Computed values

Ni4MgAs2 (space group P42/mnm, #136); GGA-PBEsol; formation energy -0.36 eV/atom
amorphous Sn29In28Al25Zn18 oxide; r2SCAN+rVV10 (remark: a learned potential made the glass; this method failed its lab check; its conductivities tend to be low); Allen-Feldman thermal conductivity at 300 K 0.803 W/(m K); thermal diffusivity at 300 K 0.321 mm²/s
Ir3Zn (space group Imm2); r²SCAN; electrons per atom (filled shells, Ir 5d) 8.0; band centre from the Fermi level (filled shells, Ir 5d) -3.55 eV; electrons per atom (filled shells, Zn 3d) 10; band centre from the Fermi level (filled shells, Zn 3d) -7.47 eV
Zn2Pd9W (space group P4/mmm, #123); r²SCAN; mean Bader basin volume (W) 13.6 Å³; mean Bader basin volume (Pd) 15.5 Å³; mean Bader basin volume (Zn) 11.5 Å³
Fr2P2S6 (space group Immm, #71); r2SCAN+rVV10; energy above hull 0.0 meV/atom; density 3.75 g/cm³; formation energy with spin-orbit coupling -0.820 eV/atom
Nb3Ga2/BAs(001) stack; r²SCAN; interface energy 0.95 J/m²
AlCsAsH (space group P3m1, #156); DFT-LDA; bulk modulus 39 GPa
A15 Ta3Sb; r2SCAN + spin-orbit coupling (remark: The undoped crystal's own electrons and holes change the coefficient by 10 μV/K or more up to 10²¹ per cm³ at 300 K, up to 10²¹ at 600 K and up to 10²¹ at 900 K, and the second set's often at heavier doping and lower temperature too. Those values hang on the overlap, and on giving electrons and holes the same relaxation time. HSE06 gives these bands no gap); undoped Seebeck coefficient (300 K) 6 μV/K; undoped Seebeck coefficient (600 K) 13 μV/K; undoped Seebeck coefficient (900 K) 14 μV/K
Cr2CdK3Cl9 (space group P-3m1, #164); r²SCAN; mean spins with what they induce (Cr) 3.99 μB
C4H10CaN2O10 (space group C2/c, #15); HSE; calculated least direct gap 5.38 eV; calculated band gap with spin-orbit coupling 5.33 eV
CuAg2PSe4 (space group I-4, #82); r²SCAN; formation energy -0.17 eV/atom
In5P4Sb (space group I-4m2); DFT-LDA; lowest optical phonon at the zone centre (negative if imaginary) 36.13 cm⁻¹
Tl2Sr2Se5 (space group Ima2, #46); BLYP (remark: doubtful: it includes the strain energy of another functional's geometry); formation energy -0.93 eV/atom
Y4SiSbTe2 (space group P2/m); r2SCAN+rVV10; nearest neighbours (Y–Si) 2.87 Å; nearest neighbours (Y–Sb) 3.01 Å; nearest neighbours (Y–Te) 3.09 Å
C2N4O4S3 (space group C2/c, #15); TM; calculated band gap 1.96 eV
F-43m ZnTe(110) on Pnma GeSe(001); r2SCAN+rVV10 with HSE06 band edges; valence offset (film less substrate) -0.44 eV; conduction offset (film less substrate) 0.26 eV
Ru3K2O8 (space group C2/m, #12); r²SCAN; electron density of states mass 9.1 m_e; effective density of conduction states at 300 K 6.8e+20 per cm³; distance to the next conduction band of its spin 0.01 eV; hole mass 5.6 m_e; hole density of states mass 9.6 m_e; effective density of valence states at 300 K 7.4e+20 per cm³
anatase HfO2, no spin; r2SCAN+U; volume 14.0 Å³/atom; vs lab value: HfO2 (P21/c): volume = 11.53 Å³/atom (diffraction)
monoclinic double perovskite MnNiLu2O6; r2SCAN+U; hole mass (at 15° from the normal to the ab plane) 3.1 m_e; hole mass (along b) 3.2 m_e; hole mass (at 15° from a) 4.1 m_e
monoclinic Ga2O3, Ge-N pair (GeGa–NO); r²SCAN (remark: Ge_Ga–N_O(+5) is lower with its parts further apart; Ge_Ga–N_O(+5) may not be converged); metastable transition level above valence band (+5/+4) -0.12 eV
Ir7ScCa2P3 (space group Cm, #8); r²SCAN; resistivity times mean free path along worst axis 40.8 ×10⁻¹⁶ Ω m²
I-42d MgGeP2(110) on I-42d CdSiAs2(110); r2SCAN+rVV10 with dielectric-dependent hybrid r2SCAN band edges (remark: not checked against measurements); valence offset (film less substrate) -0.70 eV; conduction offset (film less substrate) 0.03 eV
NbTaSnO6 (space group Cm, #8); r2SCAN+rVV10; energy above hull 104 meV/atom; cohesive energy 6.57 eV/atom; density 6.22 g/cm³; formation energy with spin-orbit coupling -2.605 eV/atom
Al2Be2Si2P3N3 (space group P1, #1); r²SCAN; mean distance from P to its 4 nearest neighbours 2.206 Å
AlGaAs2(112) [P-4m2] [zincblende (110)]/Si(110) [Fd-3m] interface, coincidence cell 3; r2SCAN+rVV10 with dielectric-dependent hybrid r2SCAN band edges (remark: not checked against measurements); valence offset (film less substrate) -0.28 eV; conduction offset (film less substrate) 0.47 eV
Cd2SrSb2 (space group P-3m1, #164), electron carriers; r2SCAN + spin-orbit coupling (remark: The undoped crystal's own electrons and holes change the coefficient by 10 μV/K or more up to 10¹⁹ per cm³ at 600 K and up to 10¹⁹ at 900 K, and the second set's often at heavier doping and lower temperature too. Those values hang on the gap, and on giving electrons and holes the same relaxation time. r2SCAN usually makes a gap too narrow. HSE06 gives these bands a gap of 0.40 eV); highest power factor over relaxation time (with a coefficient of at least 100 microvolt per K, 300 K) 6.0 ×10¹⁰ W/(m K² s); highest power factor over relaxation time (with a coefficient of at least 100 microvolt per K, 600 K) 12 ×10¹⁰ W/(m K² s); highest power factor over relaxation time (with a coefficient of at least 100 microvolt per K, 900 K) 23 ×10¹⁰ W/(m K² s)
Sc3Mn3S8 (space group C2/m, #12); r²SCAN; largest spin moment within a sphere 4.14 μB
Sn2Mn (space group I4/mcm, #140); r²SCAN; calculated band gap with spin-orbit coupling 0.00 eV
UCdNa2Se4 (space group P2/m, #10); r2SCAN+rVV10; net magnetic moment 0.25 μB/atom
Cu4HfY (space group P4/mmm, #123); r²SCAN; bulk modulus 114 GPa
AcPd3Au2 (space group P6/mmm); r²SCAN; plasma frequency 4.19 eV; rms Fermi velocity 6.18 ×10⁵ m/s; resistivity times mean free path 18.8 ×10⁻¹⁶ Ω m²; lowest plasma frequency 3.24 eV; highest plasma frequency 5.63 eV; resistivity times mean free path along best axis 11.5 ×10⁻¹⁶ Ω m²
InLa3O6 (space group Cmc21, #36), Zr substituting for La (ZrLa), site 8b at 0.2 0.39 0.04, in the growth that favours it most; r2SCAN with HSE06 band edges (remark: further charges may be stable); formation energy with Fermi level at valence band top (charge +1) -1.70 eV; formation energy with Fermi level at valence band top (charge -1) 5.41 eV